Crystal & Space group & System & Functional & Remark & Result & measured \\
\hline
LaPrGeCl2 & P3m1 & - & r2SCAN+rVV10 & - & m_e* 0.34 mₑ & - \\
monoclinic Pb4SrBaAs4 & P2/m & - & optB88-vdW & - & Voigt–Reuss–Hill shear modulus 17.90 GPa; Young's modulus (Voigt–Reuss–Hill average) 44.58 GPa; Poisson's ratio (Voigt–Reuss–Hill average) 0.245; polycrystalline longitudinal sound velocity 2.801 km s⁻¹; v_t (polycrystal) 1.627 km s⁻¹; elastic Debye temperature θ_D 167.2 K & - \\
disilicon dinitride oxide & - & Fe(i) migration, orthorhombic, net charge 0, unpaired electrons: 2 & CCSD(T) embedded in RPA+ & this method missed its lab check & migration barrier along [0 0 1] 0.47 eV & - \\
triclinic CmCl5 & P-1 & - & r2SCAN+rVV10 & - & m_e* 6.30 mₑ & - \\
Pu(SeO3)2 & P21/c & - & DFT (r2SCAN) & - & phonon free energy F_ph(50 K) 64 meV per atom; phonon free energy F_ph(100 K) 61 meV per atom; phonon free energy F_ph(200 K) 50 meV per atom; phonon free energy F_ph(298 K) 30 meV per atom; phonon free energy F_ph(600 K) -67 meV per atom; phonon free energy F_ph(1000 K) -250 meV per atom & - \\
thortveitite-type manganese(II) pyrophosphate & C2/m & - & hybrid DFT (HSE06) & - & atomic volume 12 Å3/atom & volume = 11.45 Å³/atom (diffraction) \\
tetragonal Cu3GeS4(1 0 2) & I-42m & - & DFT (r2SCAN) & - & surface energy per unit area 0.6 J m⁻² & - \\
tetragonal BeCaO2 & I-42d & - & DFT (r2SCAN) & - & density ρ 3.33 g/cc; signed distance to the hull of all other phases (positive above) 187 meV per atom; atomization energy per atom 5.80 eV/atom & - \\
monoclinic zinc arsenate & P2_1/c & electron transport & r2SCAN with spin–orbit coupling & - & 900 K Seebeck coefficient when doped to 1e+18 carriers per cubic centimeter -505 μV K⁻¹; 900 K Seebeck coefficient when doped to 1e+19 carriers per cubic centimeter -309 μV K⁻¹; 900 K Seebeck coefficient when doped to 1e+20 carriers per cubic centimeter -134 μV K⁻¹ & - \\
AgCd2InS4 & I-42m & - & hybrid DFT (HSE06) & - & calculated lowest direct band-gap energy E_dir 1.760 eV & - \\
tetragonal PdNiSrAs2 & I-4m2 & - & DFT (r2SCAN) & - & bare intraband plasma frequency ħω_p 4.68 eV; lowest unscreened intraband plasma energy over electric-field directions 4.18 eV; first (lowest) plasmon energy 12.94 eV; localised surface plasmon Q factor (−ε_1/ε_2) for 633 nm light 0.09; percentage of solar radiation absorbed by an opaque slab 47 %; daylight transmission at 10 nm thickness 39 % & - \\
hexagonal Ta4C2SbP & P-6m2 & - & DFT (r2SCAN) & - & absorptive part ε_2 of the interband dielectric function averaged from 800 to 2500 nm 36 & - \\
hexagonal gallium(III) sulfide & - & P substitutional on S, position 6a, x/a = 0.0, y/b = 0.35, z/c = 0.87 & r2SCAN with HSE06 band edges & - & transition level ε(0/1+) measured from the VBM 0.20 eV; transition level ε(0/1+) measured down from the CBM 2.72 eV; transition level ε(1-/0) measured from the VBM 0.85 eV; transition level ε(1-/0) measured down from the CBM 2.08 eV & - \\
monoclinic CdSiAsP & Cc & interstitial H & hybrid DFT (HSE06) & - & transition level ε(1-/1+) measured from the VBM 1.17 eV; transition level ε(1-/1+) measured down from the CBM 0.65 eV & - \\
monoclinic NbTiLu2O7 & Cm & - & DFT-PBEsol & - & total magnetic moment per atom 0.1 μ_B/atom & - \\
BiNbO4 & C2/c & - & TM & - & m_e* 1.10 mₑ & - \\
tetragonal GaZnPt & P4_2/mmc & - & DFT (r2SCAN) & - & single-crystal elastic constant C11 144 GPa; single-crystal elastic constant C12 115 GPa; single-crystal elastic constant C13 122 GPa; single-crystal elastic constant C33 141 GPa; single-crystal elastic constant C44 19.9 GPa; single-crystal elastic constant C66 11.5 GPa & - \\
monoclinic Cs2Co(SO4)2·6H2O & P2_1/c & - & r2SCAN+U & - & single-crystal elastic constant C11 41.3 GPa; single-crystal elastic constant C12 19.6 GPa; single-crystal elastic constant C13 24.5 GPa; single-crystal elastic constant C22 46.4 GPa; single-crystal elastic constant C23 15.0 GPa; single-crystal elastic constant C33 42.9 GPa & - \\
monoclinic NaHTe & C2 & - & DFT-PBEsol & doubtful & harmonic mean of the directional hole effective masses 1.074 mₑ & - \\
triclinic C11H6ClMnO4S & P-1 & - & r2SCAN+rVV10 & - & single-crystal elastic constant C45 -0.2 GPa; single-crystal elastic constant C46 1.2 GPa; single-crystal elastic constant C56 1.3 GPa & - \\
Hf4ZrMnSb2 & I4/mcm & - & DFT (r2SCAN) & - & V_zz(Sb) 14.6 ×10²¹ V/m²; (V_xx − V_yy)/V_zz at the Sb site 0.95; Sb quadrupolar coupling magnitude 191 MHz; highest Sb NQR frequency 51.0 MHz & - \\
CaAgTaS4 & Cmcm & - & hybrid DFT (HSE06) & - & calculated minimum direct band gap 2.84 eV; calculated E_g (with SOC) 2.76 eV; calculated minimum vertical band gap in the presence of SOC 2.83 eV & - \\
tetragonal GaZn3Th & I4mm & - & DFT (r2SCAN) & - & shear modulus 58 GPa; modulus of elasticity in tension 146 GPa & - \\
tetragonal Ni2Y5Sb & I4/mcm & - & DFT (r2SCAN) & - & maximum ρλ over the transport axes 30.4 ×10⁻¹⁶ Ω m² & - \\